DFT results

Mn₂YbSi₂ (#139)
functional: r2SCAN
log-log slope of magnetic moment versus volume: 0.88
bulk modulus −V(∂P/∂V): 78.6 GPa

Cr₂MgSe₄ (#227)
functional: r2SCAN
elastic constant C11: 96.4 GPa
elastic constant C12: 59.2 GPa
elastic constant C44: 39.2 GPa

Mn₃Ti₂Ge (#194), (101̄2) facet
functional: r2SCAN
workfunction: 3.85 eV

Ni₄DyB (#191), (0001) facet, without spin polarization
functional: r2SCAN
surface energy per unit area: 2.06 J/m2

Zn₄K₂Cs₂SbP₃ (#8)
functional: PET-MAD-S 1.6 (machine-learned potential)
polycrystalline shear wave velocity: 2.520 km/s
θD^el: 273.6 K

R-13 (CClF₃) (#36)
functional: r2SCAN+rVV10
hole effective mass along the c axis: 5.4 m_0
hole effective mass along the b axis: 49 m_0

Sr₂Sb₂O₂Se₃ (#12)
functional: r2SCAN
remark: has imaginary modes; without LO-TO splitting
maximum zone-center phonon frequency (no LO-TO splitting): 622 cm-1

Cs4RbNaAs2 (P-6m2)
functional: r2SCAN+rVV10
hole effective mass in the ab plane: 2.8 m_0
hole effective mass along the c axis: 8.9 m_0

Al₂InN₃ (#156), (101̄0) plane strained biaxially by +2.25%
functional: r2SCAN+D4
computed minimum direct energy gap: 1.140 eV

CuLaBaS₄ (#107)
functional: r2SCAN
crystallographic density Dx: 4.929 g/cc
⟨dNN⟩: 2.638 Å
unit cell dimension a: 4.322 Å
lattice parameter c: 16.88 Å
average distance from the S site to its first coordination shell: 2.528 Å

USr₂Tl₂S₆ (#12)
functional: r2SCAN+rVV10
electron DOS effective mass: 25 m_0
CB effective density of states at 300 K: 3.1e+21 per cm³
gap to the next-higher conduction band: 0.22 eV
hole effective mass: 1.3 m_0
mh* (DOS): 4.6 m_0
VB effective density of states at 300 K: 2.4e+20 per cm³

AlLiP₂S₆ (#15), p-type transport
functional: HSE06 + spin-orbit coupling
Seebeck coefficient S at T = 900 K and doping concentration 1e+18 cm⁻³: 766 μV/K
Seebeck coefficient S at T = 900 K and doping concentration 1e+19 cm⁻³: 568 μV/K
Seebeck coefficient S at T = 900 K and doping concentration 1e+20 cm⁻³: 370 μV/K
Seebeck coefficient S at T = 900 K and doping concentration 1e+21 cm⁻³: 177 μV/K

SnTiZr₂O₈ (#3), electron carriers
functional: r2SCAN + spin-orbit coupling
maximum S²σ/τ at 300 K: 18 ×10¹⁰ W/(m K² s)
maximum S²σ/τ at 600 K: 30 ×10¹⁰ W/(m K² s)
maximum S²σ/τ at 900 K: 34 ×10¹⁰ W/(m K² s)

InLa₂S₄Cl (#12)
functional: DD-RSH-CAM+SOC
computed bandgap energy: 2.28 eV

BiTeSe (C2/m)
functional: r2SCAN+rVV10 and r2SCAN
Fröhlich α (holes): 0.422
Eb (hole polaron): 6.1 meV
polaron mass for holes: 0.13 m_0
average longitudinal optical (LO) phonon energy: 14 meV

Ba8P4OF2 (I4/mmm)
functional: r2SCAN+rVV10
average volume per atom: 29.9 Å³ per atom

SiAsS (#2)
functional: r2SCAN+rVV10
average volume per atom: 23.2 Å³ per atom

ZnNiLa (#62)
functional: r2SCAN
lanthanum 5d density of states at the Fermi energy per eV per lanthanum atom: 0.95
lanthanum 4f density of states at the Fermi energy per eV per lanthanum atom: 0.12
nickel 3d density of states at the Fermi energy per eV per nickel atom: 0.36
zinc 3d density of states at the Fermi energy per eV per zinc atom: 0.010

cobalt sesquioxide (Co₂O₃) (#12)
functional: r2SCAN+U
average volume per atom: 9.7 Å³ per atom

Ca2N (R-3m)
functional: optB86b-vdW
unit cell dimension a: 3.569 Å
lattice parameter c: 18.969 Å
observed: a = 3.624, c = 19.1 Å (powder diffraction)

double perovskite barium indium tantalate, Ta-on-In antisite defect
functional: r2SCAN with HSE06 band edges
remark: further charges may be stable
(4-/3-) thermodynamic transition level above the valence band edge: 5.49 eV

Y2(SO4)3 (Pbcn)
functional: r2SCAN
remark: has imaginary modes; without LO-TO splitting
maximum zone-center phonon frequency (no LO-TO splitting): 1274 cm-1

In0.75Al0.25P0.9375Sb0.0625/Cd0.375Mg0.625S0.875Te0.125 on InP0.9375Sb0.0625(110)
functional: HSE06 + spin-orbit coupling
remark: this method failed a lab check: barrier for electrons
Ec(Cd₀.₃₇₅Mg₀.₆₂₅S₀.₈₇₅Te₀.₁₂₅) - Ec(In₀.₇₅Al₀.₂₅P₀.₉₃₇₅Sb₀.₀₆₂₅): 0.142 eV

PdNbMnSe₄ (#8)
functional: r2SCAN
average volume per atom: 21.0 Å³ per atom